Crystal; Space group; Method; Theoretical minimum vertical gap between the valence and conduction bands [eV]; lab value
K₂BaSrAs₂; Pmn2₁, orthorhombic; r2SCAN+rVV10; 1.53; -
cubic perovskite BaSnO₃; -; HSE06; 2.95; smallest direct gap 3.1 eV (cubic perovskite, single crystal, optical transmission)
PbMgSc₂O₅; Cmcm, orthorhombic; HSE06; 4.59; -
Cs₂LiTlF₆; Fm3̄m, cubic; PBEsol; 3.57; -
LiSrH2Cl; P4mm; r2SCAN; 3.70; -
Sr2CdCl4F2; P-4m2; HSE06; 4.80; -
TlPt2S3; P-3m1; HSE06; 1.59; -
Li2(ClO2)(ClO4); Pmn21; HSE06; 5.26; -
Pb2CdWO6; R3; r2SCAN; 3.04; -
As₅N₂S₈Cl₅; P1, triclinic; r2SCAN+D4; 1.34; -
MnF4; Pna21; r2SCAN+U; 2.37; -
CsNi₂Se₃; R3̄m, rhombohedral; HSE06; 1.07; -